Simulation summary

Ga₂PSb (space group I4̄2d), fixed In₂PSb cell by HSE -> theoretical bandgap 0.0 eV
C₁₇H₁₆Br₂N₂ (space group P1̄) by r2SCAN+rVV10 -> distance to the convex hull 248 meV per atom, energy of cohesion 4.91 eV/atom, ρ 1.85 g/cm³
ZrSi₂ (zirconium disilicide) (space group Pnma) by r²SCAN -> bulk resistivity at room temperature 29 micro-ohm cm [measured: ZrSi2 (Cmcm): resistivity = 35 μΩ cm (295 K)]
CaRuIrB₂ (space group I4̄m2) by r²SCAN -> Ru 4d electron count per atom (filled states) 7.4, band center ε_4d − EF of occupied Ru states -2.96 eV, Ir 5d electron count per atom (filled states) 7.9, band center ε_5d − EF of occupied Ir states -3.84 eV, B 2p electron count per atom (filled states) 2.4, band center ε_2p − EF of occupied B states -4.06 eV
C₂H₈CuMoN₂O₄ (space group P2₁/c) by r2SCAN+rVV10 -> distance to the convex hull 121 meV per atom, energy of cohesion 4.37 eV/atom, ρ 2.88 g/cm³
BaLa₂PdO₅ (space group P4/mbm) by r²SCAN -> 1D u_rms(Ba) at 298 K 0.102 angstrom, 1D u_rms(La) at 298 K 0.070 angstrom, 1D u_rms(Pd) at 298 K 0.065 angstrom, 1D u_rms(O) at 298 K 0.100 angstrom
ZnSeO₃ (zinc selenite) (space group Pnma), substitutional Pm impurity at the Zn site, under the most favorable growth conditions for the defect by r2SCAN with HSE06 band edges -> formation energy with the Fermi level at midgap 2.21 eV
MgAl2O4 spinel (space group Fd-3m), Mg vacancy by HSE -> ε(−2/−1) − Ev 1.91 eV, Ec − ε(−2/−1) 5.27 eV
m-hafnium(IV) oxide, defect pair of a substitutional Lu impurity at the Hf site and a substitutional S impurity at the O site by HSE (remark: Lu_Hf–S_O(+7) may not be converged; S_O(+8) may not be converged; a level of Lu_Hf–S_O may be missing) -> association energy (positive = bound) for Fermi level at the host's own trapped hole's level 1.38 eV
Ag₂HfSn (space group P4/mmm) by r²SCAN -> Ag 4d PDOS at EF (states/eV/Ag atom) 0.056, Hf 5d PDOS at EF (states/eV/Hf atom) 0.92, Sn 5s PDOS at EF (states/eV/Sn atom) 0.007, Sn 5p PDOS at EF (states/eV/Sn atom) 0.17
Ag₂MnCr₂S₆ (space group C2/m) by r²SCAN (remark: without LO-TO splitting) -> highest optical phonon frequency at Γ 398 cm-1
CaIr₄P₃ (space group P4/mmm) by r²SCAN -> shear modulus 97.7 GPa, elastic modulus (E) 248 GPa, Poisson coefficient 0.27, ρ 12.3 g/cm³, bulk modulus of elasticity 171 GPa, A^U 0.88